Calculated properties

cubic Sc3FeO (#221)
functional: HSE12
highest spin magnetic moment among all atomic sites: 3.309 μ_B

trigonal BaRuSbO6 (#149)
functional: BLYP
highest spin magnetic moment among all atomic sites: 1.796 μ_B

ZnCrSi4O10 (P4/ncc)
functional: DFT-PBEsol
highest spin magnetic moment among all atomic sites: 3.168 μ_B

AuCrO2 (R-3m)
functional: DFT (r2SCAN)
remark: not the ground state
highest spin magnetic moment among all atomic sites: 2.603 μ_B

orthorhombic ReCl2Br2 (#71)
functional: DFT (r2SCAN)
highest spin magnetic moment among all atomic sites: 1.496 μ_B

LaMn2BSi2 (P4/mmm), Ga substituting for Si, 1 in 8
functional: DFT (r2SCAN)
highest spin magnetic moment among all atomic sites: 1.112 μ_B

rhombohedral LiRuBr6 (#148)
functional: DFT (r2SCAN)
remark: not the ground state
highest spin magnetic moment among all atomic sites: 1.806 μ_B

Ba2LaRuO6 (R-3), +1.6% uniaxial strain along [1-100]
functional: DFT (r2SCAN)
highest spin magnetic moment among all atomic sites: 2.099 μ_B
E_strain: 0.902 meV/atom
σ_uniaxial (tensile > 0): 1.623 GPa
lab value: unstrained Ba2LaRuO6 (P-1): ordered moment = 1.96 μB (powder, for Ru, neutron diffraction)

hexagonal manganese(II) carbodiimide (#187)
functional: PBEsol+SOC
highest spin magnetic moment among all atomic sites: 4.281 μ_B
largest single-atom μ_orb (magnitude): 0.001 μ_B

rhombohedral NiPtO3 (#148)
functional: DFT (LDA)
highest spin magnetic moment among all atomic sites: 1.346 μ_B

hexagonal neptunium(III) bromide (0001) surface (#176), 6.5-Å-thick slab
functional: DFT-PBEsol
highest spin magnetic moment among all atomic sites: 3.886 μ_B

monoclinic lanthanum gadolinium oxide (#13)
functional: HISS
highest spin magnetic moment among all atomic sites: 6.918 μ_B

tetragonal silver iron oxide (#122)
functional: PBEsol+SOC
highest spin magnetic moment among all atomic sites: 3.506 μ_B
largest single-atom μ_orb (magnitude): 0.019 μ_B

rhombohedral CuPtF6 (#148), [0001] axis strained by +2%, remaining dimensions unchanged
functional: hybrid DFT (HSE06)
highest spin magnetic moment among all atomic sites: 0.874 μ_B

Ge2Cu3ZnO6 (P4mm), on the lattice of Ge2Sn3ZnO6
functional: r2SCAN+rVV10
remark: doubtful
highest spin magnetic moment among all atomic sites: 0.253 μ_B

monoclinic FeNbO4 (P2/c), -2% biaxial strain in the (001) plane
functional: hybrid DFT (HSE06)
highest spin magnetic moment among all atomic sites: 4.232 μ_B

Mn3AuN (P-4m2)
functional: MGGAC
highest spin magnetic moment among all atomic sites: 3.630 μ_B

monoclinic Ca5MnSe6 (#12)
functional: N12
highest spin magnetic moment among all atomic sites: 4.291 μ_B

orthorhombic H2MnOCl2 (#62)
functional: hybrid DFT (HSE06)
highest spin magnetic moment among all atomic sites: 4.408 μ_B

trigonal PbCo2F6 (#162)
functional: MS-PBEl
highest spin magnetic moment among all atomic sites: 2.757 μ_B

trigonal HfVPb3S10 (#156), lattice fixed to that of HfVSn3S10
functional: HSE06+D3(BJ)
highest spin magnetic moment among all atomic sites: 1.215 μ_B

Cs2PdH2 (Pnnm), neutral H vacancy, 30-atom cell
functional: DFT (LDA)
remark: doubtful: the result may have an error that comes from the set-up or the analysis
highest spin magnetic moment among all atomic sites: 0.168 μ_B

RbAmO2F2 (R-3m), +2.25% biaxial strain in the (11-20) plane, other dimensions held
functional: DFT-PBEsol
highest spin magnetic moment among all atomic sites: 3.407 μ_B
E_strain: 5.477 meV/atom
mean in-plane stress (negative in compression): 2.154 GPa

CoSi2N2S2 (C2/m), at 2 GPa
functional: hybrid DFT (HSE06)
highest spin magnetic moment among all atomic sites: 1.036 μ_B

orthorhombic HfTi2VO8 (#21)
functional: SCAN
highest spin magnetic moment among all atomic sites: 0.931 μ_B

monoclinic VH4O2Cl2 (#12)
functional: DFT (r2SCAN)
remark: not the ground state
highest spin magnetic moment among all atomic sites: 2.567 μ_B

X1-gadolinium orthosilicate
functional: DFT-PBEsol
highest spin magnetic moment among all atomic sites: 6.872 μ_B

trigonal Mn2RuC6As6 (#162)
functional: DFT (r2SCAN)
remark: doubtful: two programs disagree under PBEsol
highest spin magnetic moment among all atomic sites: 4.348 μ_B

rhombohedral MnGe3Te4 (#166)
functional: HSE12
highest spin magnetic moment among all atomic sites: 4.527 μ_B

orthorhombic MnGa2SbO8 (#65), at p = 5 GPa
functional: hybrid DFT (HSE06)
highest spin magnetic moment among all atomic sites: 2.619 μ_B

monoclinic La2Ti2SiO9 (#12), vanadium substitutional on titanium (site 1 of 2), substituted fraction x = 1/4
functional: DFT (r2SCAN)
highest spin magnetic moment among all atomic sites: 0.910 μ_B

hexagonal CsRbMn2Br6 (#187)
functional: r2SCAN+SOC
remark: not the ground state
highest spin magnetic moment among all atomic sites: 4.501 μ_B
largest single-atom μ_orb (magnitude): 0.006 μ_B